DFT results

[r2SCAN with HSE06 band edges] TaAlO₄ (C2/m, no. 12), vacancy on the Al sublattice (remark: further charges may be stable): transition level ε(+/-) measured from the VBM = 1.65 eV, transition level ε(+/-) measured down from the CBM = 4.10 eV, transition level ε(2-/3-) measured from the VBM = 2.58 eV, transition level ε(2-/3-) measured down from the CBM = 3.17 eV
[HSE] RaLi₂GeSe₄ (I-42m, no. 121): atomic volume = 27 Å³ per atom
[r²SCAN] Sn₂CuNi (P-3m1, no. 164): C11 = 155 GPa, C12 = 93.2 GPa, C13 = 73.8 GPa, C33 = 173 GPa, C44 = 69.0 GPa, C14 = 7.6 GPa
[r²SCAN] PdFr₂H₆ (Fm-3m, no. 225): Pd 4d electron count per atom (filled states) = 9.0, normalized first moment of the occupied Pd 4d projected density of states about the VBM = -2.11 eV, H 1s electron count per atom (filled states) = 1.3, normalized first moment of the occupied H 1s projected density of states about the VBM = -1.24 eV
[optB86b-vdW] PdSb₂ (Pnnm, no. 58), uniaxially strained by +1.2% along [010]: atomic volume = 24 Å³ per atom [observed: unstrained PdSb2 (Pa-3): volume = 22.45 Å³/atom (diffraction)]
[r2SCAN+rVV10] δ-NbN (100)/NaTl-type LiGa (111) stack: W_sep = 1.41 J/m2, shortest interfacial contact distance = 1.89 Å, contact potential difference = -0.08 eV
[GGA-PBEsol] ordered AlAs₀.₄Sb₀.₆ (R3m, no. 160): effective mass of electrons = 0.10 m0
[r²SCAN] VNbCAs (P6₃mc, no. 186): reflectance trough wavelength = 390 nm, minimum reflectance of the dip = 43 %
[r2SCAN+rVV10] C₅H₆N₄O (P2₁, no. 4): shear modulus = 9.2 GPa, E = 23.9 GPa, negative ratio of transverse to axial strain = 0.29, mass per unit volume = 1.66 g/cm^3, bulk modulus = 18.1 GPa, universal anisotropic index = 1.1
[GGA-PBEsol] HfSn3Zr4N2 (Fmmm): formation energy per atom = -0.5 eV atom⁻¹
[PET-MAD-S 1.6 (machine-learned potential)] Mg2AgAlS4 (Aem2): polycrystalline shear modulus in the Voigt-Reuss-Hill approximation = 19.63 GPa, Young's modulus (Voigt–Reuss–Hill average) = 53.28 GPa, highest Gamma-point phonon wavenumber of the calculated cell = 463.2 1/cm, ΔE vs. I-42m order = 25.80 meV atom⁻¹, ν_VRH = 0.357, longitudinal wave velocity of the polycrystalline aggregate = 5.488 km s⁻¹
[r2SCAN+rVV10] WSn₃Ag₈Te₄S₈ (Cm, no. 8), (010) slab: surface energy per unit area = 0.7 J/m2
[HSE06+SOC] monoclinic Sr₂SiO₄, mobile holes (h⁺): Seebeck coefficient (1e+18 cm⁻³ doping, 600 K) = 785 μV/K, Seebeck coefficient (1e+19 cm⁻³ doping, 600 K) = 587 μV/K, Seebeck coefficient (1e+20 cm⁻³ doping, 600 K) = 389 μV/K, Seebeck coefficient (1e+21 cm⁻³ doping, 600 K) = 197 μV/K
[HSE] CoNiP₂O₇ (C2, no. 5): calculated direct band gap = 4.92 eV
[r2SCAN+rVV10] Y₈As₃PSe₃ (R-3m, no. 166): C11 = 137 GPa, C12 = 39.3 GPa, C13 = 53.5 GPa, C33 = 128 GPa, C44 = 63.4 GPa, C14 = -19.1 GPa
[r²SCAN] Al₅CuS₈ thiospinel (remark: signs depend on the cell's orientation): second harmonic generation (SHG) coefficient d14 = 5.96 pm/V
[r²SCAN] Al₃PdFe₂ (P4/mmm, no. 123): Fe 3d electron count per atom (filled states) = 7.0, occupied Fe 3d band center relative to the Fermi level = -2.10 eV, Pd 4d electron count per atom (filled states) = 9.4, occupied Pd 4d band center relative to the Fermi level = -4.18 eV, Al 3p electron count per atom (filled states) = 2.3, occupied Al 3p band center relative to the Fermi level = -4.17 eV
[r2SCAN with HSE06 band edges] Cr₂GaRbO₈ (C2/m, no. 12), vacancy on the Rb sublattice, chemical potentials set by the host's decomposition products: formation energy at the VBM for charge state +2 = 1.43 eV, formation energy at the VBM for charge state +1 = 1.70 eV, formation energy at the VBM for charge state 0 = 2.54 eV, formation energy at the VBM for charge state -1 = 3.64 eV
[HSE06+SOC] Na2AuSb (Cmcm): a-axis Seebeck coefficient α_a (undoped, T = 300 K) = 266 μV/K, a-axis Seebeck coefficient α_a (undoped, T = 600 K) = -72 μV/K, a-axis Seebeck coefficient α_a (undoped, T = 900 K) = -134 μV/K, intrinsic b-axis thermopower at 300 K = -429 μV/K, intrinsic b-axis thermopower at 600 K = -229 μV/K, intrinsic b-axis thermopower at 900 K = -70 μV/K
[r²SCAN] AuRa (Pm-3m, no. 221), (321) slab: surface energy per unit area = 0.4 J/m2
[r²SCAN] ordered Zr₀.₂₅Ti₀.₇₅As₀.₅P₀.₅ (P3m1, no. 156): volume-normalized absorption cross section of a small nanosphere in water (400–700 nm) = 14 μm²/μm³, volume-normalized absorption cross section of a small nanosphere in water (700–1350 nm) = 5.3 μm²/μm³
[r²SCAN] K2AgCl2F2 (Cmce): electric field gradient (EFG) V_zz at chlorine nuclei = 12.2 ×10²¹ V/m², chlorine electric field gradient (EFG) asymmetry parameter = 0.04, size of the Cl NMR quadrupolar coupling C_Q = 24.2 MHz, max. NQR freq. (Cl) = 12.1 MHz, electric field gradient (EFG) V_zz at fluorine nuclei = 12.0 ×10²¹ V/m², fluorine electric field gradient (EFG) asymmetry parameter = 0.16
[r2SCAN+SOC] GaMnMoC (P6₃mc, no. 186): magnetocrystalline anisotropy coefficient = -0.69 MJ/m³, magneto-crystalline anisotropy energy E_MCA = -0.21 meV per magnetic atom, spin magnetization μ₀M = 0.50 T
[r²SCAN] In₂O₃ glass, C at the O position, averaged over sites, E_F = E_VBM, chemical potentials from graphite and the O₂ molecule (remark: the same calculation in HSE06 failed its lab check; a learned potential made the glass; only 3 of 6 sites gave a value): defect formation energy E_f in the 0 charge state = 6.61 eV
[HSE] Zn₄AsNCl₂ (I-4, no. 82): calculated electronic band gap = 2.3 eV
[r2SCAN with HSE06 band edges] ordered BeTe₀.₆Se₀.₄ (I-4m2, no. 119), vacancy on the Se sublattice: ZPL of the conduction-band-to-defect transition (initial charge state +2) = 1.37 eV, relaxation energy E_rel (electron capture, initial charge +2) = 0.38 eV, average phonon energy ⟨ħω⟩ for electron trapping at a defect of charge +2 = 28 meV, lower bound to the Huang-Rhys S factor for electron capture at a centre in charge state +2 = 13.4, classical barrier for nonradiative electron capture in the +2 charge state = 0.65 eV, PL peak position for radiative electron capture by the +2 charge state = 0.99 eV
[r²SCAN] TiCo4Au (F-43m): magnetic moment on the titanium atom = -0.85 μB, magnetic moment on the cobalt atom = 1.86 μB
[r²SCAN] GaInZnO₄ (R3m, no. 160), T = 600 K: phonon thermal conductivity (κ_ph) = 9.8 W/m·K, lattice thermal conductivity without isotope scattering = 9.9 W/m·K, lattice thermal conductivity including grain-boundary scattering (100 nm grains) = 5.9 W/m·K, thermal diffusivity α (lattice only) = 3.0 mm²/s, volumetric heat capacity at constant volume = 3.32 MJ/(m³ K), heat-capacity-weighted anharmonic phonon linewidth as a percentage of frequency = 3.2
[rVV10] VB₂, (10-11) slab, around 8 angstroms thick, outermost vanadium swapped out for tantalum: WF = 4.6 eV
[r2SCAN+rVV10 and r2SCAN] defect chalcopyrite Ga₂MgSe₄: mean longitudinal optical phonon energy = 33 meV
[HSE] cubic Sc₂O₃ (Ia-3, no. 206), F at the O position: transition level ε(+/0) measured from the VBM = 5.28 eV, transition level ε(+/0) measured down from the CBM = 0.42 eV, transition level ε(0/-) measured from the VBM = 5.38 eV, transition level ε(0/-) measured down from the CBM = 0.32 eV
[r²SCAN] Ba12Zn7N6 (P-3), no spin: atomic volume = 28 Å³ per atom